Task: estimate the r²SCAN+rVV10 result for the potassium cerium plutonium sulfide K2CePu2S6 [C2/m, #12].
Answer: computed band gap 0.00 eV

In the lab, Ca2CuO3 (Immm) shows a band gap of 1.7 eV (electron spectroscopy).
Q: What does r2SCAN give for dicalcium cuprate (Ca2CuO3) [Immm, #71]?
A: The computed band gap is 1.14 eV.

Task: estimate the HSE06 result for La2CuSbS6 [P21/c, #14].
Answer: computed band gap 0.36 eV

Task: estimate the HSE06@PBE result for a nanosheet of cadmium dibromide (CdBr2) (bilayer, parallel stacking, Br above subsurface Br).
Answer: computed band gap 4.18 eV

Task: estimate the GW (G₀W₀@HSE06) result for antimony(III) bromide (SbBr3) [P-1, #2] (under 4 GPa).
Answer: computed band gap 3.06 eV

Task: estimate the PBEsol result for intermetallic MgZrCuAg [F-43m, #216] (at the lattice parameters of MgZrAuAg).
Answer: computed band gap 0.00 eV

Q: What does HSE03 give for Al4SbAs3 [P21, #4]?
A: The computed band gap is 0.52 eV.

Q: What does HSE06 give for the beryllium tungsten oxide BeW6O12 [P1, #1]?
A: The computed band gap is 2.39 eV.

Task: estimate the LDA result for the hafnium zirconium titanium nitride Hf2ZrTi3N6 [C2/m, #12].
Answer: computed band gap 0.00 eV

Q: What does r2SCAN give for intermetallic HfZrCoNi [Amm2, #38]?
A: The computed band gap is 0.00 eV.

Task: estimate the PBEsol+DMFT result for Ta3Fe [Pm-3n].
Answer: computed band gap 0.00 eV

Task: estimate the WC result for Sc3AlN4 [Pm-3m] (at 6 GPa).
Answer: computed band gap 0.28 eV

When MgGeN2 (Pna21) is measured, the band gap is 4.28 eV (film, optical transmittance).
Q: What does HSE06 give for magnesium germanium nitride (MgGeN2) [I-42d, #122]?
A: The computed band gap is 3.98 eV.

Task: estimate the HSE06 result for the rubidium calcium cadmium fluoride Rb3CaCd2F9 [P-3m1, #164].
Answer: computed band gap 6.35 eV

Task: estimate the HSE06 result for the iron gallium sulfide Fe2Ga2S5 [P-3m1, #164] (uniaxial strain ∥ [11-20]: +2.4%, transverse dimensions constant) (remark: not the ground state).
Answer: computed band gap 1.49 eV

Task: estimate the HSE06 result for the potassium ytterbium bismuth arsenide K2Yb2BiAs [P4mm, #99].
Answer: computed band gap 1.33 eV

Task: estimate the HSE06 result for intermetallic VCu8 [I4/mmm, #139] ([001] axis strained uniaxially by +4.5%) (remark: not the ground state).
Answer: computed band gap 0.00 eV

Task: estimate the HSE06 result for the magnesium vanadium iridium antimonide MgV2Ir3Sb3 [Cc, #9].
Answer: computed band gap 1.17 eV

Q: What does r²SCAN+rVV10 give for Y2SbS [R-3m, #166]?
A: The computed band gap is 0.00 eV.

Task: estimate the HSE06 result for Li2H4SeO6 [C2/m, #12].
Answer: computed band gap 4.83 eV

Q: What does HSE06 give for Sr3MnTi2O9 [P-3m1]?
A: The computed band gap is 3.34 eV.

Q: What does r2SCAN give for intermetallic La7NiRh4 [Cm, #8]?
A: The computed band gap is 0.00 eV.

Q: What does HSE06 give for the rubidium zinc antimonide RbZnSb [P-6m2, #187]?
A: The computed band gap is 1.19 eV.

Q: What does PBEsol+DMFT give for intermetallic MgZrCoIn [P4222, #93]?
A: The computed band gap is 0.00 eV.